Computed values

At the r2SCAN with spin–orbit coupling level, positive charge carriers (holes) in BaAgGaF6 (P312) (remark: The holes are so heavy that they may hop rather than move in bands, which the calculation assumes) shows a Seebeck coefficient at room temperature and a carrier concentration of 1e+18 cm⁻³ of 831 μV K⁻¹, a Seebeck coefficient at room temperature and a carrier concentration of 1e+19 cm⁻³ of 632 μV K⁻¹, a Seebeck coefficient at room temperature and a carrier concentration of 1e+20 cm⁻³ of 434 μV K⁻¹ and a Seebeck coefficient at room temperature and a carrier concentration of 1e+21 cm⁻³ of 234 μV K⁻¹.
According to r2SCAN, Y2Ir3Pd2B4 (Fmmm) has an average net Bader charge per Y atom of 1.77 e, an average net Bader charge per Ir atom of -1.01 e, an average net Bader charge per Pd atom of -0.22 e and an average net Bader charge per B atom of -0.02 e.
At the DD-r2SCANH with spin-orbit coupling level, RbCuZrSe3 (Cmcm) (on the r2SCAN+rVV10 structure) shows a computed direct band gap of 1.06 eV. Experimentally, it has a band gap of 0.95 eV (diffuse reflectance).
At the r2SCAN level, SrCo2Al9 (Cmc21) shows a formation energy of -0.20 eV per atom.
According to r2SCAN+U, MnCr3P6Te2O24 (P1) has a VB effective density of states at room temperature of 9.4e+20 cm^-3, a VB1–VB2 splitting in the spin channel of the VBM of 0.00 eV and an E_VBM − E_VBM(opposite spin) of 0.39 eV.
According to r2SCAN+rVV10, CsInNpBr6 (P312) has an effective mass of holes in the a–b plane of 10 m0 and a hole effective mass along the c axis of 9.1 m0.
At the HSE06 level, CdScF5 (C2/c) shows a computed direct band gap of 7.22 eV and a computed E_g (with SOC) of 7.21 eV.
At the r2SCAN+rVV10 level, AlSbO3 (R-3) shows a mean force-constant self-term for Al of 334 N/m, a mean force-constant self-term for Sb of 360 N/m and a mean force-constant self-term for O of 261 N/m.
According to r2SCAN, Sc2W3Si4 (P21/c) has a bulk resistivity times mean free path along the axis where the product is largest of 50.5 ×10⁻¹⁶ Ω m².
According to r2SCAN, Nb12Sn3Te (Pmmm) has an imaginary dielectric function ε_2 (interband only) at 0.5 eV of 79, an imaginary dielectric function ε_2 (interband only) at 0.75 eV of 53, an imaginary dielectric function ε_2 (interband only) at 1 eV of 41, an imaginary dielectric function ε_2 (interband only) at 1.25 eV of 39, an imaginary dielectric function ε_2 (interband only) at 1.5 eV of 36 and an imaginary dielectric function ε_2 (interband only) at 2 eV of 27.
At the r2SCAN level, Ag6AuZn5 (Immm) shows an average interband ε₂ between 800 and 2500 nm of 19.
At the r2SCAN+rVV10 and r2SCAN level, CuAuGa2Te4 (I-4) shows a frequency ω of the strongest infrared-active mode of 204 cm-1, an intensity of the strongest IR band of 417 km/mol, a summed IR intensity ΣI_IR of 982 km/mol and a maximum polar-mode LO frequency ω_LO of 218 cm-1.
According to r2SCAN, YFe2Co9 (P4/mbm) has a bulk resistivity times mean free path along the axis where the product is largest of 14.7 ×10⁻¹⁶ Ω m² and a spin polarization P of the electric current of 80 %.
At the r2SCAN level, montebrasite (LiAl(PO4)(OH)) (temperature: 300 K) shows an upper cut-off frequency enclosing 50% of the integrated spectral thermal conductivity κ(ω) for 100 nm grains of 125 cm-1 and an upper cut-off frequency enclosing 90% of the integrated spectral thermal conductivity κ(ω) for 100 nm grains of 301 cm-1.
According to r2SCAN, ThPtAl3 (I4mm) has a B_0 of 119 GPa.
According to r2SCAN, HfPt2Cu (P4/mmm) has an absorption cross section per particle volume (C_abs/V) for a small sphere immersed in water, 400 to 700 nm of 12 μm²/μm³ and an absorption cross section per particle volume (C_abs/V) for a small sphere immersed in water, 700 to 1350 nm of 6.0 μm²/μm³.
At the r2SCAN level, the (110) Ag2Al2Se3S surface (C2) (outermost layer Ag, subsurface Se, from the bulk band edges) shows a surface ionization energy of 5.85 eV.
According to r2SCAN+U, Ca2CoO4 (P21/c) has an average Bader volume per Ca atom of 11.8 Å3, an average Bader volume per Co atom of 8.8 Å3 and an average Bader volume per O atom of 14.7 Å3.
According to r2SCAN, Nb5Ni (Cmmm) has an unscreened Drude plasma energy of 4.10 eV, a minimum principal-axis bare plasma energy ħω_p,min of 3.66 eV, a lowest-energy plasmon of 11.88 eV, a localised surface plasmon Q factor (−ε_1/ε_2) for 633 nm light of 0.57, a solar energy absorption of an opaque layer of 29 % and a luminous transmittance of a 10 nm thick film of 14 %.
According to MACE-MPA-0+D3(BJ) (machine-learned potential), InGa3Al4As8 (R3m) has a B_0 of 78 GPa.
According to r2SCAN, Sr2Rh4ZnGa3 (P-4m2) has a Re(ε) at 633 nm of -5.5 and an imaginary part of the relative permittivity at 633 nm of 18.
According to r2SCAN with HSE06 band edges, C on P's site in BeCdSi2P4 (I-4) has an ε(+/0) − E_v of 0.02 eV, an E_c − ε(+/0) of 2.04 eV, an ε(0/-) − E_v of 0.05 eV and an E_c − ε(0/-) of 2.01 eV.
At the r2SCAN level, LiNbO2 (R3m) shows a dE_g/dT due to thermal expansion at room temperature of -0.03 meV/K, a lattice expansion contribution to the zero-point renormalization of the band gap of -8 meV and a ΔE_g(300 K) from thermal expansion (incl. zero-point) of -12 meV.
According to HSE06, a randomly mixed alloy of Sn(O0.9405S0.0595)2 (P42/mnm) has a computed band gap of 1.70 eV.